{"formula": "Sr6Pd2Au", "sg": "P-31m", "xc": "r2SCAN meta-GGA", "density of states at the Fermi level [per eV per atom]": 0.58}
{"formula": "Mg3Ir2ZnSi2", "sg": "P3m1", "xc": "DFT (PBEsol)", "lowest optical-branch frequency at the BZ center (negative for an imaginary mode) [cm-1]": 82.79, "basal-plane ρe-ph at room temperature [uOhm cm]": 6.478, "λep": 0.233, "average distance an electron travels between collisions at room temperature [nm]": 20.86}
{"formula": "double perovskite Sr2YTaO6", "xc": "r2SCAN with HSE06's edges", "n-type Schottky barrier height with Al(001) (r2SCAN with HSE06 band edges) [eV]": 1.14, "r2SCAN hole SBH in contact with Al(001) using band edges from HSE06 [eV]": 4.36}
{"formula": "SiBiP", "sg": "Pc", "xc": "HSE06 hybrid DFT", "computed band-gap energy [eV]": 0.00}
{"formula": "Zr2NiAu", "sg": "P4mm", "xc": "SevenNet-0 (machine-learned potential)", "incompressibility [GPa]": 144}
{"formula": "Rb2ErTmSe4", "sg": "P2/m", "xc": "r2SCAN+rVV10", "nearest-neighbour bond length d(Tm–Se) [angstrom]": 2.84, "nearest-neighbour bond length d(Er–Se) [angstrom]": 2.85, "nearest-neighbour bond length d(Rb–Se) [angstrom]": 3.39}
{"formula": "CrTa3S6", "sg": "P6322", "case": "(0001) surface", "xc": "r2SCAN meta-GGA", "remark": "on (0001), N next to Cr, H to S", "energy barrier for NH3 dissociation from the molecularly adsorbed state (r²SCAN) [eV]": 1.46, "NH3 dissociation barrier starting from the gas-phase molecule at the r2SCAN level [eV]": 0.04, "NH3 dissociated-state energy with the fragments next to each other (r2SCAN meta-GGA) [eV]": -0.11, "NH3 dissociation TS energy (r2SCAN) [eV]": 0.042}
{"formula": "Hf2PtGa2", "sg": "C2/m", "case": "(001) face, 8.6 Å thick", "xc": "SG4", "work function Φ [eV]": 3.88}
{"formula": "Ti4Al2ON", "sg": "P-3m1", "xc": "r2SCAN meta-GGA", "enthalpy of formation [eV/atom]": -1.44}
{"formula": "HfRh4In3", "sg": "I4/mmm", "xc": "r2SCAN meta-GGA", "shear modulus [GPa]": 73.6, "E [GPa]": 194, "Poisson coefficient": 0.32, "ρ_calc [g/cc]": 11.7, "bulk modulus [GPa]": 178, "elastic anisotropy index Aᵁ": 0.75}
{"formula": "Mg2Cd4S3Se3", "sg": "P3m1", "case": "(0001) plane strained biaxially by -1%", "xc": "PET-MAD-S 1.6 (machine-learned potential)", "strain energy [meV per atom]": 1.412, "mean in-plane normal stress in the tension-positive convention [GPa]": -0.878}
{"formula": "Sc4Se3STe2", "sg": "C2", "xc": "DFT (PBEsol)", "hole eff. mass (directional harmonic avg.) [m_e]": 0.222, "Hill shear modulus [GPa]": 30.47, "Hill-averaged Young's modulus [GPa]": 75.20, "Poisson's ratio (Voigt–Reuss–Hill average)": 0.234, "aggregate compressional wave velocity VP [km s⁻¹]": 4.364}
{"formula": "P63/mmc Mg(10-11)/P42/mnm V8N(110) junction", "xc": "r2SCAN+rVV10", "work of separation W_sep [J/m²]": 2.49, "shortest film–substrate distance [angstrom]": 2.78, "contact potential difference V_CPD [eV]": -0.00639}
{"formula": "HgGeI2", "sg": "R3m", "xc": "r2SCAN+rVV10 shifted to the HSE06 gap", "computed absorption threshold measured from the band-gap energy [eV]": 0.23, "threshold energy for direct absorption of 10 per micrometer [eV]": 2.85, "absorption coefficient at 589 nm from direct transitions [per μm]": 0.00, "ideal solar cell efficiency η (thickness L = 0.5 μm, direct absorption) [%]": 12.1}
{"formula": "ordered Ba0.25Sr0.75Mg", "sg": "P4/mmm", "xc": "r2SCAN meta-GGA", "barium 5p occupation number per atom": 6.0, "centre of gravity of the occupied Ba 5p states with respect to the Fermi energy [eV]": -14.20}
{"formula": "P63/mmc RhTe(10-10) on Pm-3m NbIr3(110)", "xc": "r2SCAN+rVV10", "work of separation W_sep [J/m²]": 3.00, "shortest film–substrate distance [angstrom]": 2.79, "contact potential difference V_CPD [eV]": 0.18}
{"formula": "CaZn2P2", "sg": "P-3m1", "xc": "r2SCAN meta-GGA", "shear modulus [GPa]": 50.4, "E [GPa]": 123, "Poisson coefficient": 0.22, "ρ_calc [g/cc]": 4.07, "bulk modulus [GPa]": 74.1, "elastic anisotropy index Aᵁ": 0.24}
{"formula": "ordered Mg0.25Zn0.75O", "sg": "Cmmm", "case": "uniaxially strained by -1.6% along [100]", "xc": "HSE06 hybrid DFT", "computed smallest valence-to-conduction band gap at the same k-point [eV]": 3.202, "experiment": "Mg0.25Zn0.75O (alloy, wurtzite, P63mc): band gap 3.8 eV (film, 300 K, optical absorption)"}
{"formula": "Au5Ge2Sb2", "sg": "C2/m", "xc": "r2SCAN meta-GGA", "density of states at the Fermi level [per eV per atom]": 0.42}
{"formula": "AlB3P4", "sg": "Cm", "case": "(010) plane strained biaxially by +1.6%", "xc": "GFN1-xTB (tight binding)", "volume per atom [Å³ per atom]": 14.6}
{"formula": "NaCo2(SeO4)2(OH)·H2O", "sg": "Cm", "xc": "HSE06 hybrid DFT", "computed band-gap energy [eV]": 4.07}
{"formula": "BaSc2As2O", "sg": "P4/mmm", "xc": "r2SCAN meta-GGA", "lightness (L*)": 61, "CIELAB a*": 3, "CIELAB b* (+ yellow, − blue)": -7, "C*ab": 7}
{"formula": "Ni6PdO8", "sg": "Fm-3m", "xc": "r2SCAN+U and HSE06", "static dielectric constant ε0": 10.6}
{"formula": "YCoPdGe2", "sg": "I-4m2", "xc": "r2SCAN meta-GGA", "germanium 4s occupation number per atom": 1.4, "centre of gravity of the occupied Ge 4s states with respect to the Fermi energy [eV]": -9.42, "germanium 4p occupation number per atom": 3.1, "centre of gravity of the occupied Ge 4p states with respect to the Fermi energy [eV]": -3.59}
{"formula": "SrAl4Se7", "sg": "Pmn21", "xc": "HSE06 hybrid DFT", "computed band-gap energy [eV]": 3.52}
{"formula": "Mo3Sb", "sg": "Pm-3n", "case": "(001) plane strained biaxially by +2%", "xc": "PET-MAD-S 1.6 (machine-learned potential)", "strain energy [meV per atom]": 17.64, "mean in-plane normal stress in the tension-positive convention [GPa]": 8.433}
{"formula": "KRaVS4", "sg": "P21/m", "xc": "r2SCAN+rVV10", "effective mass of electrons [m_e]": 2.20}
{"formula": "VOF", "sg": "P2/m", "xc": "r2SCAN+U", "nearest-neighbour bond length d(V–O) [angstrom]": 1.85, "nearest-neighbour bond length d(V–F) [angstrom]": 2.03}
{"formula": "K2(OH)Br", "sg": "P21/m", "case": "hydrogen vacancy defect (Vac_H)", "xc": "r2SCAN with HSE06 band edges", "remark": "further charges may be stable", "unpaired-electron count n_unp at a net charge of 0": 1, "unpaired-electron count n_unp at a net charge of -1": 0.00}
{"formula": "SbHSF10", "sg": "P21/c", "xc": "r2SCAN+rVV10", "EFG Vzz (Sb) [×10²¹ V/m²]": 5.85, "ηQ(Sb)": 0.96, "magnitude of CQ(Sb) [MHz]": 76.8, "position of the highest-frequency peak in the antimony NQR spectrum [MHz]": 20.4, "EFG Vzz (H) [×10²¹ V/m²]": 3.75, "ηQ(H)": 0.01}
{"formula": "Cu2ZnO3", "sg": "Pmmn", "xc": "r2SCAN meta-GGA", "rms vibrational amplitude of O in the a direction at 298 K [angstrom]": 0.076, "r.m.s. amplitude of vibration of oxygen parallel to the b axis at 298 K [angstrom]": 0.088, "rms thermal displacement of O atoms parallel to c at 298 K [angstrom]": 0.109}
{"formula": "Ag2CdSnSe2S2", "sg": "Fmm2", "case": "fluorine-for-selenium substitution (F_Se), in the growth environment that most promotes this defect", "xc": "r2SCAN+rVV10 with HSE06 band edges", "remark": "further charges may be stable", "formation energy with the Fermi level at midgap [eV]": 1.08}